Sb4Se3 in R-3m was studied in MACE-MPA-0+D3(BJ) (machine-learned potential), where its single-crystal elastic constant C44 equals 26.64 GPa and its Poisson's ratio from the Hill-averaged bulk and shear moduli equals 0.320.

YSeO3F in P-1 was studied in r2SCAN meta-GGA, where its energy above the hull (EAH) equals 10 meV/atom, its E_coh equals 5.25 eV atom⁻¹ and its theoretical density equals 3.98 g cm⁻³.

Ag2SiS3 in P21/c (+2% uniaxial deformation along [010]) was studied in rMS-RPBEl, where its calculated Eg (direct) equals 1.853 eV.

PdPtCoSi3 in P4mm (at 5 gigapascals) was studied in AM05, where its density of states within about 0.2 eV of the Fermi energy equals 0.496 states/eV per atom.

Within mTASK, ScBiS3 in P21/m is found to have a calculated Eg (direct) of 2.799 eV.

chalcopyrite copper aluminum disulfide was studied in r2SCAN meta-GGA, where its Fröhlich electron–LO-phonon coupling constant α for the conduction band equals 0.40, its binding energy of the large electron polaron equals 21.7 meV, its electron large-polaron effective mass equals 0.415 m_0, its Fröhlich polaron coupling constant αh of valence-band holes equals 0.72 and its large hole polaron binding energy equals 39.5 meV.

Within HSE06 hybrid DFT, normal spinel magnesium orthostannate is found to have an ion-clamped dielectric constant of 3.36, an optical index n of 1.83, a birefringence Δn of 0.000, a sub-bandgap reflectance of 0.086 and a high-frequency polarizability α∞ of 8.27 Å³ per formula unit.

La4GeSi3 in Pmm2 was studied in r2SCAN meta-GGA, where its length of lattice vector a equals 4.025 Å, its b-axis lattice constant equals 4.611 Å, its lattice constant c equals 11.29 Å, its theoretical density equals 5.645 g cm⁻³, its mean distance to the closest neighbouring atom equals 2.861 Å and its mean interatomic distance between lanthanum and its 7 nearest neighbouring atoms equals 3.219 Å.

Sc8As3P3S in R-3m was studied in r2SCAN meta-GGA, where its Sc–P nearest-neighbor distance equals 2.63 Å, its Sc–S nearest-neighbor distance equals 2.64 Å and its Sc–As nearest-neighbor distance equals 2.70 Å.

PdIrZr2 in Amm2 was studied in r2SCAN meta-GGA, where its bare conduction-electron plasma energy Ep equals 3.96 eV, its lowest principal unscreened plasma frequency equals 3.31 eV, its lowest plasmon frequency equals 12.41 eV, its solar energy absorption of an opaque layer equals 44 %, its daylight transmittance of a 10 nm film equals 24 % and its hyperbolic bandwidth equals 0.00 eV.

AuCu4Sr2Ge3 in P-4m2 was studied in r2SCAN meta-GGA, where its hyperbolic bandwidth equals 0.00 eV and its interband ε2 averaged over 800–2500 nm equals 34.

Within GW (G₀W₀@r²SCAN), 2H-silicon carbide in P63mc is found to have a calculated Eg (direct) of 5.40 eV, a spectral weight of the quasiparticle peak at the VBM of 0.80 and a QP weight at the CBM of 0.83. When SiC (cubic, F-43m) is measured, the smallest direct gap is 6.0 eV (300 K).

Al6Ga12V in R-3 was studied in r2SCAN meta-GGA, where its perceptual lightness L* equals 88, its CIE a* equals 1, its CIE b* equals -1 and its C* (CIELAB color) equals 1.

Within r2SCAN meta-GGA, Be2KB3O7(001) in C2/c (outermost layer O, subsurface Be, from the bulk band edges) is found to have a CBM depth below vacuum of 0.9 eV.

Within r²SCAN+U, Ca2MnGaO5 in Pnma is found to have a C11 of 214 GPa, a C12 of 107 GPa, a C13 of 79.4 GPa, a C22 of 176 GPa, a C23 of 130 GPa and a C33 of 210 GPa.

Ga2NAs in P3m1 was studied in HISS, where its atomic volume equals 16 Å^3/atom.

Hf2Ni2Ir2ZnAl in P-4m2 was studied in r2SCAN meta-GGA (remark: metallic, and in good metals electrons carry most of the heat), where its ratio of bulk modulus to shear modulus equals 4.93, its longitudinal speed of sound equals 4.34 km s⁻¹, its sound velocity vT (shear mode) equals 1.73 km s⁻¹, its average elastic wave velocity vm equals 1.96 km s⁻¹, its Debye temperature equals 238 K and its κL,min equals 0.72 W/m-K.

Within r²SCAN with HSE06 band edges, Li_Be in wurtzite-derived beryllium silicon nitride (remark: further charges may be stable) is found to have an E_ZPL (electron capture, initial charge 0) of 5.24 eV, an E_rel (e⁻ capture at q = 0) of 0.83 eV, an average phonon energy for electron capture in charge state 0 of 97 meV, a Huang–Rhys factor (lower bound) for electron capture in the 0 charge state of 8.5, a classical NMP barrier (e⁻ capture, initial charge state 0) of 5.85 eV and a luminescence band maximum for radiative capture of an electron by the defect with charge 0 of 4.41 eV.

Within r2SCAN meta-GGA, NiCo4Zr5 in P4/mmm is found to have a modulus of rigidity (G) of 57 GPa and a modulus of elasticity of 149 GPa.

Within MACE-MPA-0 (machine-learned potential), ScCdSbS in R3m (using the CdInSbS cell parameters) is found to have a modulus of rigidity (Hill average) of 7.86 GPa, an E_VRH of 21.73 GPa, a single-crystal elastic constant C11 of 40.99 GPa, a single-crystal elastic constant C12 of 24.46 GPa, a single-crystal elastic constant C13 of 25.27 GPa and a single-crystal elastic constant C33 of 45.52 GPa.

Rb2PbBr4 in Pbam was studied in r²SCAN+rVV10, where its atomic volume equals 38 Å^3/atom.

Within r2SCAN meta-GGA, Tl16Hg7TcTe16 in P1 is found to have a modulus of rigidity (G) of 7 GPa and a modulus of elasticity of 17 GPa.

Within r²SCAN+rVV10, I-42d MgGeAs2(001)/F-43m InAs(100) (remark: not checked against measurements) is found to have a valence band offset (film relative to the substrate) of -0.18 eV and a conduction band offset (film relative to the substrate) of 1.01 eV.

The (01-15) surface of HfNi6Si4 in R-3m was studied in r2SCAN meta-GGA, where its surface formation energy equals 2.0 J/m².

Ba5Zn6 in P-6m2 was studied in PET-OMat-S (machine-learned potential), where its softest optical mode frequency at q = 0 (negative if unstable) equals -33.20 1/cm.

N-type conduction in lithium antimonate in Pnna was studied in r²SCAN with spin–orbit coupling, where its S at carrier concentration 1e+18 cm⁻³ and T = 900 K equals -533 μV K⁻¹, its S at carrier concentration 1e+19 cm⁻³ and T = 900 K equals -336 μV K⁻¹ and its S at carrier concentration 1e+20 cm⁻³ and T = 900 K equals -155 μV K⁻¹.

C24H38N4NiO4P2S4 in P-1 was studied in r²SCAN+rVV10 shifted to the HSE06 gap, where its refractive index at 589 nm for light polarized at 41° to a equals 1.64, its refractive index for 589 nm light polarised at an angle of 24° to the b-axis equals 1.77 and its refractive index at 589 nm at 48° to the c axis equals 2.05.

In4Pt4Y3 in Immm was studied in r2SCAN meta-GGA, where its compression modulus equals 112 GPa.

In_Cd in CdCu2SiSeS3 in Cm (at the allowed chemical potentials that minimize its formation energy) was studied in r²SCAN with HSE06 band edges, where its formation energy at the VBM for charge state +1 equals -0.54 eV, its formation energy at the VBM for charge state 0 equals 1.11 eV and its formation energy at the VBM for charge state -1 equals 2.96 eV.

Within HSE06 hybrid DFT, calcium magnesium silicide in Pnma is found to have a calculated Eg (direct) of 0.33 eV. In the lab, CaMgSi (Pnma) shows a band gap of 0.26 eV (photoemission).

dinickel silicide in Fm-3m was studied in PBEsol+DMFT, where its long-time d-shell moment in the paramagnet (maximum over sites) equals 0.070 Bohr magnetons, its maximum short-time (τ = 0) d-shell moment equals 0.980 Bohr magnetons and its quasiparticle mass enhancement factor m*/mb equals 1.241.

Within r²SCAN+rVV10, CuYBaSe3 in Cmcm (calculated at 600 K) is found to have a lattice thermal conductivity along the a axis of 1.6 W/m-K, a lattice contribution to the b-axis thermal conductivity of 0.80 W/m-K and a lattice thermal conductivity κl in the c direction of 1.0 W/m-K.